The ionization potential of the niobium atom is 6.76 eV.

The measured ionization potential of cobalt is 7.88 eV.

The ionization potential of the phosphorus atom is 10.49 eV.

What is the ionization potential of polonium? It is 8.42 eV.